According to PBE, NaTl-type LiZn [Fd3̄m, no. 227] has a density of states N(E) averaged over approximately E_F ± 0.2 eV of 0.315 states/eV per atom and an avg. Fermi velocity v_F of 9.955 10⁵ m/s.

According to r2SCAN, Mo₂AsP [P6̄m2, no. 187] has a density of states N(E) averaged over approximately E_F ± 0.2 eV of 0.418 states/eV per atom, an avg. Fermi velocity v_F of 5.786 10⁵ m/s, a Voigt–Reuss–Hill shear modulus of 129.9 GPa, a Hill-averaged Young's modulus of 323.6 GPa, a C11 of 325.5 GPa and a C12 of 116.3 GPa.

According to vdW-DF2, hexagonal NiSb has a density of states N(E) averaged over approximately E_F ± 0.2 eV of 0.691 states/eV per atom and an avg. Fermi velocity v_F of 5.323 10⁵ m/s.

In the lab, Mg (P63/mmc) shows a shear modulus of 16.5 GPa (hcp), a Young's modulus of 44.8 GPa (298 K), a C11 of 59.4 GPa (hcp, single crystal, 300 K, adiabatic) and a C12 of 26.2 GPa (experimental value quoted from the AIP Handbook). At the PBEsol level, hcp Mg [P63/mmc] shows a density of states N(E) averaged over approximately E_F ± 0.2 eV of 0.375 states/eV per atom, an avg. Fermi velocity v_F of 10.37 10⁵ m/s, a Voigt–Reuss–Hill shear modulus of 20.22 GPa, a Hill-averaged Young's modulus of 51.54 GPa, a C11 of 67.14 GPa and a C12 of 27.99 GPa.

According to SCAN, Sr₂ZrRuO₆ [P4/mmm, no. 123] (remark: doubtful) has a density of states N(E) averaged over approximately E_F ± 0.2 eV of 0.490 states/eV per atom and a largest atomic spin magnetic moment of 0.000 Bohr magnetons.

According to PBEsol, a (112̄0)-oriented surface of millerite (NiS) [R3m, no. 160] (9.4 Å film) (remark: doubtful) has a density of states N(E) averaged over approximately E_F ± 0.2 eV of 0.455 states/eV per atom.

At the PBE level, NiSi₂ [Fm3̄m, no. 225] shows a density of states N(E) averaged over approximately E_F ± 0.2 eV of 0.304 states/eV per atom and an avg. Fermi velocity v_F of 6.816 10⁵ m/s.

At the r2SCAN level, B19 MoIr shows a density of states N(E) averaged over approximately E_F ± 0.2 eV of 0.654 states/eV per atom, an avg. Fermi velocity v_F of 5.912 10⁵ m/s, an intraband plasma frequency ω_p (isotropic average) of 6.993 eV and a directionally averaged resistivity–mean free path product of 6.776 10⁻¹⁶ Ω m².

At the PBEsol level, SnCd₂SeTe₂ [P3̄m1, no. 164] shows a density of states N(E) averaged over approximately E_F ± 0.2 eV of 0.172 states/eV per atom.

According to PBE, L11 PtCu (+1% biaxial strain in the (0001) plane) (remark: doubtful) has a density of states N(E) averaged over approximately E_F ± 0.2 eV of 0.463 states/eV per atom and a ⟨σ_∥⟩ (tension positive) of 3.297 GPa.

According to WC, TiTaCu₂ [Pmmm, no. 47] has a density of states N(E) averaged over approximately E_F ± 0.2 eV of 0.934 states/eV per atom and an avg. Fermi velocity v_F of 4.016 10⁵ m/s.

In the lab, TaHfC2 (alloy, Fm-3m) shows a Young's modulus of 559.3 GPa. According to PBEsol, TaHfC₂ [P3̄m1, no. 164] has a density of states N(E) averaged over approximately E_F ± 0.2 eV of 0.291 states/eV per atom, an avg. Fermi velocity v_F of 5.930 10⁵ m/s, a Voigt–Reuss–Hill shear modulus of 170.0 GPa, a Hill-averaged Young's modulus of 420.6 GPa, a C11 of 505.1 GPa and a C12 of 129.7 GPa.

At the PBEsol level, NbSiC2 [P-4m2] shows a density of states N(E) averaged over approximately E_F ± 0.2 eV of 0.631 states/eV per atom, an avg. Fermi velocity v_F of 3.516 10⁵ m/s, a Voigt–Reuss–Hill shear modulus of 45.65 GPa, a Hill-averaged Young's modulus of 127.2 GPa, a C11 of 344.5 GPa and a C12 of 88.33 GPa.

At the WC level, TaMo₂ [I4/mmm, no. 139] shows a density of states N(E) averaged over approximately E_F ± 0.2 eV of 0.432 states/eV per atom and an avg. Fermi velocity v_F of 7.947 10⁵ m/s.

At the revPBE level, Cs₂PtAuO₆ [Fm3̄m, no. 225] (on the lattice of Cs2PtAuF6) shows a density of states N(E) averaged over approximately E_F ± 0.2 eV of 1.525 states/eV per atom.

According to optB88-vdW, Ta₂VMoC₂ [P3m1, no. 156] has a density of states N(E) averaged over approximately E_F ± 0.2 eV of 0.420 states/eV per atom.